At the r2SCAN with HSE06 band edges level, a substitutional Cl impurity at the O site in Cs3IO5 in No. 63 (on the 8g position, fractional coordinates 0.19, 0.75, 0.25) shows a zero-phonon energy for hole capture at a centre of charge -1 of 2.44 eV, a Franck–Condon relaxation energy on hole trapping by the -1 charge state of 0.98 eV, a mean energy of the phonons coupled to hole capture by a centre of charge -1 of 45 meV, a lower bound on the HR factor for hole capture at charge -1 of 21.9, a classical barrier for nonradiative hole capture in charge state -1 of 0.54 eV and a vertical emission energy for radiative hole capture by the -1 state of 1.46 eV.
According to r2SCAN, PdSnS in No. 29 (temp. 300 K) has a κL,a of 11 W m-1 K-1, a lattice thermal conductivity κl in the b direction of 9.9 W m-1 K-1 and a lattice thermal conductivity along the c axis of 13 W m-1 K-1.
At the r2SCAN level, Mg6CuGa2 in No. 189 shows a volumetric mass density of 3.413 g/cc, an average nearest-neighbor distance ⟨dNN⟩ of 2.791 Å and a mean distance d_avg of the 11 nearest atoms from the Cu site of 2.835 Å.
At the PBEsol level, beta-uranium(VI) oxide in No. 4 shows a calculated min. direct gap of 1.50 eV. In experiments on it, the band gap is 2.17 eV (experimental value quoted from Idriss).
According to r2SCAN, IrPd2Bi4 in No. 12 has an abs. cross section per particle volume (small sphere in water, 400–700 nm) of 15 μm²/μm³ and an abs. cross section per particle volume (small sphere in water, 700–1350 nm) of 3.9 μm²/μm³.
At the PBE0 level, CoCO3 in R-3c shows a calculated E_gap of 5.23 eV.
According to PBEsol, Y2ScInN4 in No. 65 ((001)-plane biaxial strain: -2.4%) has a lowest zone-centre optic mode frequency (negative when imaginary) of 92.64 cm-1.
According to LDA, strontium peroxide (SrO2) in No. 63 has a lowest zone-centre optic mode frequency (negative when imaginary) of 113.8 cm-1, an orientationally averaged electronic relative permittivity εr,∞ of 2.923 and an isotropically averaged refractive index n(λ → ∞) of 1.710.
At the r2SCAN+U shifted to the HSE06 gap level, Fr2TlCrF6 in No. 225 shows a n(0) of 1.66, an optical permittivity ε_opt of 2.74, a refractive index n (λ = 589 nm) of 1.67, an Abbe number of 53, a direct absorption edge (α = 1 μm⁻¹) of 6.53 eV and a calculated E_onset − Eg of 1.02 eV.
At the r2SCAN+U level, Na3FeIn2O6 in C2/m shows an energy above the convex hull of 18 meV atom⁻¹ and a volumetric mass density of 5.28 g/cc.
According to r2SCAN, Pd2Pt5In in Pbam has a calculated E_gap of 0.00 eV.
At the HSE06 level, a substitutional C impurity at the N site in chalcopyrite BeGeN2 shows a (0/+1) level relative to the valence band maximum of 0.34 eV, a (0/+1) level's depth below the conduction band minimum of 4.12 eV, a (−1/0) level relative to the valence band maximum of 1.48 eV and a (−1/0) level's depth below the conduction band minimum of 2.98 eV.
At the r2SCAN level, a neutral Sc-on-Pd antisite defect in Sc2Pd2Sn in No. 166 (periodic cell with 35 atoms) shows an avg. 1NN radial relaxation around the defect (+ outward, − inward) of 0.061 Å and a greatest distance moved by any host atom of 0.290 Å.
According to PBEsol, Sc2InAlN4 in No. 160 has a static εr of 38.0.
At the r2SCAN level, the (100) surface of PtGe2O6 in P21/c shows a surface energy σ of 1.75 J/m^2.
At the r2SCAN level, Ni2InS3 in No. 7 shows a d ln μ/d ln V of the magnetic moment μ of 1.22 and a K of 67.6 GPa.
At the r2SCAN level, V4Cr in No. 166 shows a density of states within about 0.4 eV of the Fermi energy of 1.283 states/eV per atom.
At the MACE-MPA-0 (machine-learned potential) level, RhIn2 in No. 36 ([001] axis strained uniaxially by -3%) shows a lowest zone-centre optic mode frequency (negative when imaginary) of 33.21 cm-1.
At the r2SCAN with HSE06 band edges level, a substitutional Mn impurity at the Cu site in 3R-cuprous aluminate shows a 300 K emission peak width (FWHM) for capture of a VBM hole by the 0 charge state of 0.34 eV.
According to HSE06, K2Y2SnS6 in No. 12 has a calculated E_gap of 2.39 eV.
According to r2SCAN+U, Sr2NiSbO6 in I4/m (at 600 K) has a median mean free path of heat-carrying phonons of 4.5 nm, a median speed of heat-carrying phonons of 2.7 km/s and a median τ of heat-carrying phonons of 1.6 ps.
According to r2SCAN, TiNi4Zn5 in P4/mmm has a net spin moment of 0.00 Bohr magnetons per atom.
At the r2SCAN level, Ba2Au3In4Ge in No. 115 shows an electric field gradient Vzz at Ba of -3.30 ×10²¹ V/m², an asymmetry parameter η of the Ba EFG tensor of 0.84, a size of the Ba NMR quadrupolar coupling CQ of 18.8 MHz, a highest NQR transition frequency for Ba of 10.5 MHz, an electric field gradient Vzz at Ge of -10.5 ×10²¹ V/m² and an asymmetry parameter η of the Ge EFG tensor of 0.00.
According to r2SCAN, YPd4CuIn2 in No. 166 has an electric field gradient Vzz at In of 7.43 ×10²¹ V/m², an asymmetry parameter η of the In EFG tensor of 0.00, a size of the In NMR quadrupolar coupling CQ of 139 MHz and a highest NQR transition frequency for In of 23.1 MHz.